{"formula": "PrB2Ru3 (P6/mmm, 6 atoms per cell, diffraction)", "source": "lab-measured", "volume of the unit cell": "80.3 Å³, or 13.38 Å³ per atom"}
{"formula": "C10H8Cl2O3 (Cc, Z = 4, 294 K, diffraction)", "source": "lab-measured", "volume of the unit cell": "1051 Å³, or 11.42 Å³ per atom"}
{"formula": "CaFe4As3 (Pnma, 32 atoms per cell, 15 K, diffraction)", "source": "lab-measured", "volume of the unit cell": "511.3 Å³, or 15.98 Å³ per atom"}
{"formula": "SrAgSb (P63/mmc, Z = 2, single crystal, powder XRD)", "source": "lab-measured", "volume of the unit cell": "167.7 Å³, or 27.94 Å³ per atom"}
{"formula": "CrN (cubic B1 rocksalt, paramagnetic, Fm-3m, Z = 4, 300 K)", "source": "lab-measured", "volume of the unit cell": "70.96 Å³, or 8.87 Å³ per atom"}
{"formula": "Fe4N (cubic, Pm-3m, Z = 1, powder, in-house X-ray diffraction)", "source": "lab-measured", "volume of the unit cell": "54.97 Å³, or 10.99 Å³ per atom"}
{"formula": "NH11CuC5O7S (P21, 52 atoms per cell, 293 K, diffraction)", "source": "lab-measured", "volume of the unit cell": "487.7 Å³, or 9.38 Å³ per atom"}
{"formula": "TcCl4 (Pbca, 40 atoms per cell, diffraction)", "source": "lab-measured", "volume of the unit cell": "987.7 Å³, or 24.69 Å³ per atom"}
{"formula": "Pb9As4S15 (gratonite, R3m, hexagonal axes, 84 atoms per cell)", "source": "lab-measured", "volume of the unit cell": "2132 Å³, or 25.38 Å³ per atom"}
{"formula": "SmFe4Cu3O12 (Im-3, 40 atoms per cell, 300 K, diffraction)", "source": "lab-measured", "volume of the unit cell": "395.3 Å³, or 9.88 Å³ per atom"}
{"formula": "RbGeI3 (Pm-3m, 5 atoms per cell, diffraction)", "source": "lab-measured", "volume of the unit cell": "215.4 Å³, or 43.07 Å³ per atom"}
{"formula": "TiGePt (F-43m, 12 atoms per cell, powder, diffraction)", "source": "lab-measured", "volume of the unit cell": "209 Å³, or 17.42 Å³ per atom"}